First-principles data

orthorhombic intermetallic ScPtZn2 (Pmmn, orthorhombic) by r2SCAN meta-GGA → states at the Fermi level 0.39 per eV per atom
monoclinic scandium indium sulfide (ScInS3) (P21/m, monoclinic) by r²SCAN and r²SCAN+rVV10 → highest polar longitudinal frequency 416 cm-1
Al3VO7 (R3) by r2SCAN meta-GGA → net moment 0.0 μB/atom
tetragonal lanthanum iridium aluminum boride (LaIr2Al2B) (P4/mmm, tetragonal) by HISS → calculated band gap 0.0 eV
NaFeInF6 (P42nm) by r²SCAN+U → largest spin moment within a sphere 3.49 μB, best other order less best altermagnet -0.7 meV per magnetic atom
orthorhombic indium monobromide (Cmcm, orthorhombic) by r²SCAN+rVV10 → volume 31 Å³/atom; vs measured: volume = 32.67 Å³/atom (diffraction)
orthorhombic strontium indium phosphide (Sr3In2P4) (Pnnm, orthorhombic) by r²SCAN+rVV10 → rms displacement along one axis at 298 K (Sr) 0.104 Å, rms displacement along one axis at 298 K (In) 0.093 Å, rms displacement along one axis at 298 K (P) 0.094 Å
monoclinic WCd3Hg8Te8S4 (Cm, monoclinic) by r²SCAN+rVV10 (remark: the magnetic order is undecided) → net moment 0.0 μB/atom
monoclinic magnesium vanadium iodide (Mg2VI6) (C2/m, monoclinic) by HSE06+D3(BJ) → hole mass (harmonic mean over directions) 2.189 m_e, largest spin moment on one atom 2.815 μB
monoclinic CdZn2HgSSe3 (Cm, monoclinic), under biaxial strain of -1.5% in the (001) plane by r2SCAN meta-GGA → volume 25 Å³/atom
hexagonal Zr2N2Se (P63/mmc, hexagonal), carbon dopant on a nitrogen site (CN) by r²SCAN with HSE06 band edges → unpaired electrons (charge +3) 0.00, unpaired electrons (charge +2) 1, unpaired electrons (charge +1) 0.00, unpaired electrons (charge 0) 1, unpaired electrons (charge -1) 0.00
orthorhombic indium gallium sulfide (InGaS3) (Cmc21, orthorhombic), under biaxial strain of -0.75% in the (010) plane by DFT-LDA → calculated band gap 1.6 eV; vs measured: unstrained InGaS3 (P61): band gap = 2.73 eV (imaging spectroscopic ellipsometry)